According to DFT-HSE06, BiB$_{3}$S$_{6}$ (space group P1, no. 1) has a calculated direct gap E$_{g}$^dir of 2.02 eV, a calculated E$_{gap}$ with SO coupling of 1.37 eV and a calculated E$_{g}$^dir (with SOC) of 1.66 eV.
According to strained cells' stresses (r2SCAN+rVV10), MgHg$_{2}$S$_{3}$ (magnesium mercury sulfide) (space group Imm2, no. 44) (temperature: 600, bands: hse06, carriers: electrons, doping: 19) has a longitudinal (P-wave) modulus fed into AMSET of 82 GPa.
At the DFT-r2SCAN level, the (110) surface of YCr4Al8 (space group I4/mmm) (ending in 2 Cr over 2 Al and, on the other side, ending in 2 Al over 2 Al and YCr2) shows an average surface energy of the two slab faces of 1.77 J/m^2 and a mean surface stress (f$_{xx}$ + f$_{yy}$)/2 (tension positive) of 1.2 N/m.
According to r2SCAN+rVV10, amorphous C57H43 at 2.481 g/cm³ (remark: a learned potential made the glass; the glass is under strong stress) has a constant-volume specific heat (harmonic approximation, 500 K) of 1.55 J/g·K and a constant-volume specific heat (harmonic approximation, 600 K) of 1.84 J/g·K.
According to DFT-HSE06, ferroelectric Sn$_{2}$P$_{2}$S$_{6}$ (remark: it relaxed far from the starting structure) has a lattice parameter a of 6.601 angstrom, a length of lattice vector b of 7.698 angstrom, a lattice constant c of 12.090 angstrom and a ∠(a, c) of 124.16 degrees. Experimentally, Sn2P2S6 (Pc) has a = 6.523 Å (293 K, X-ray powder diffraction, on the paper's own axes).
At the DFT-r2SCAN level, CrMn2SnN (space group P4/mmm) shows a Mn NQCC (absolute value) of 49.1 MHz, a highest ν$_{NQR}$(Mn) of 14.4 MHz, a tin electric field gradient (V$_{zz}$) of -0.81 ×10²¹ V/m², an asymmetry parameter η of the Sn EFG tensor of 0.00, a nitrogen electric field gradient (V$_{zz}$) of -1.05 ×10²¹ V/m² and an asymmetry parameter η of the N EFG tensor of 0.00.
At the r2SCAN with HSE06 band edges level, interstitial S in Zn4Se3S (space group R3m) shows a 0–0 transition energy for electron capture starting from charge state +1 of 2.17 eV, a Franck–Condon shift for electron capture at charge +1 of 0.27 eV, an average phonon energy for electron capture in charge state +1 of 30 meV, a Huang–Rhys factor (lower bound) for electron capture in the +1 charge state of 9.0, a classical energy barrier to non-radiative electron capture by the defect in charge state +1 of 3.41 eV and an emission peak energy for radiative electron capture in charge state +1 of 1.91 eV.
According to DFT-r2SCAN, Sr$_{5}$MgO$_{6}$ (strontium magnesium oxide) (space group C2/m, no. 12) has a lowest optical phonon frequency at Γ (imaginary shown as negative) of -89.59 cm^-1, an average electronic part of the relative permittivity of 3.532 and a direction-averaged n(0) of 1.879.